Computed values

Task: estimate the r2SCAN+rVV10 result for orthorhombic AuGaTe2 [Ibam].
Answer: formation energy -0.26 eV per atom

Q: What does an independent-particle absorption spectrum (r2SCAN+rVV10, shifted to HSE06's gap) give for Sr3Ga2Se6 [C2/c]?
A: The birefringence at 589 nm is 0.089, the refractive index at 589 nm is 2.51 and the theoretical height of the onset of absorption above the band gap is 0.06 eV.

Task: estimate the GFN1-xTB (tight binding) result for wurtzite boron arsenide [P63mc].
Answer: theoretical band gap 2.00 eV
Experimentally, BAs (cubic (zinc blende), F-43m) has a band gap of 1.82 eV (single crystal, 300 K, UV-visible absorption).

Task: estimate the DFT-r2SCAN result for InBGaAl2As5 [R3m].
Answer: formation energy -0.27 eV per atom

Task: estimate the DFT-r2SCAN result for tetragonal Mn2Co2N [P4/mmm].
Answer: shear modulus 97 GPa and Young's modulus 246 GPa

Q: What does r2SCAN+U give for Rb2LiFeF6 [P4/mmm]?
A: The volume is 14.2 Å³ per atom.
In the lab, Rb2LiFeF6 (R-3m) shows a volume of 14.37 Å³/atom (diffraction).

Q: What does DFT-PBEsol give for tetragonal PTO (external pressure of 15 GPa)?
A: The change in volume is -11.05 %.

Q: What does DFT-PBEsol give for tetragonal cadmium diarsenide (CdAs2) [I4122]?
A: The volume is 24.7 Å³ per atom.

Q: What does PBEsol+DMFT at 1200 K give for orthorhombic lithium chromate(V) (Li3CrO4) [Pmn21] (double counting: following, kelvin: 1200)?
A: The magnetic ions' share of the states at the poorer edge of the gap by DMFT, taken as 0 if there is no gap or a wide band sets it is 0.0 %.

Task: estimate the DFT-r2SCAN result for cubic Gd4PtGa12 [Im-3m].
Answer: density 8.65 g/cm³, energy above competing phases -6 meV/atom, cohesive energy 3.94 eV/atom and states at Fermi level 0.19 per eV per atom

Q: What does a Pourbaix diagram (r2SCAN+U, with tabulated energies of ions and oxides) give for monoclinic KCrSn2O6 [P2/m] (pH: 7)?
A: The driving force to decompose in water at pH 7 and 1.23 V is 0.25 eV per atom, the share of its atoms other than O and H that dissolve or leave as gas at pH 7 and 1.23 V is 50 % and the volume of the solids with oxygen that it turns into at pH 7 and 1.23 V, over its own is 0.5.

Task: estimate the DFT (LDA) result for orthorhombic ordered Ba0.5Sr0.5Cl2 [Pmmn] (SL with (m, n) = (2, 2)).
Answer: electron effective mass 0.32 electron masses

Task: estimate the DFT-PBE result for alpha-samarium(III) sulfide [Pnma].
Answer: volume 23.0 Å³ per atom

Q: What does DFT-PBE give for rhombohedral AgYS2 [R-3m]?
A: The theoretical least direct gap is 2.70 eV.

Task: estimate the AM05 result for zincblende zinc selenide.
Answer: volume 22.4 Å³ per atom
Measurements on ZnSe (F-43m) find a volume of 22.76 Å³/atom (diffraction).

Task: estimate the PET-MAD-S 1.6 (machine-learned potential) result for hexagonal hafnium diboride (external pressure of 2.5 GPa).
Answer: lowest optical phonon at the zone centre (negative if imaginary) 435.7 cm⁻¹

Q: What does DFT-r2SCAN give for hexagonal Mo3P4 [P-6m2]?
A: The volume is 15.2 Å³ per atom.

Task: estimate the DFT (LDA) result for chalcopyrite LGSe.
Answer: elastic constant C13 38.38 GPa, elastic constant C33 58.88 GPa, elastic constant C44 27.17 GPa, Poisson's ratio (Hill average) 0.320, longitudinal speed of sound in a polycrystal 3.909 km/s and transverse speed of sound in a polycrystal 2.013 km/s

Q: What does DFT-PBEsol give for face-centered cubic rhodium metal?
A: The density of states within about 0.2 eV of the Fermi level is 1.266 states/eV per atom, the mean Fermi velocity is 6.215 10⁵ m/s, the shear modulus (Hill average) is 174.9 GPa, the Young's modulus (Hill average) is 438.5 GPa, the elastic constant C11 is 471.7 GPa and the elastic constant C12 is 208.4 GPa.
In experiments on it, the shear modulus is 153 GPa, the Young's modulus is 373 GPa (fcc), the C11 is 412.6 GPa (single crystal, 300 K) and the C12 is 194 GPa (fcc, 300 K).

Task: estimate the DFT-r2SCAN result for CsLiPbGeO4 [Cmc21].
Answer: theoretical least direct gap 4.04 eV and theoretical band gap with spin-orbit coupling 3.71 eV

Q: What does DFT-r2SCAN give for tetragonal Sc3Co4Al [I4/mmm]?
A: The magnetic moment is 0.00 μB per atom.

Q: What does DFT-r2SCAN give for cubic SrRhAs [P213]?
A: The phonon-limited resistivity at 300 K is 51.0 μΩ cm.

Task: estimate the DFT-PBEsol result for Sc4Al3GaO12 [R3].
Answer: volume 10.2 Å³ per atom

Task: estimate the DFT-HSE06 result for rhombohedral Y3Cu2Zn2P5 [R-3m].
Answer: theoretical band gap 0.00 eV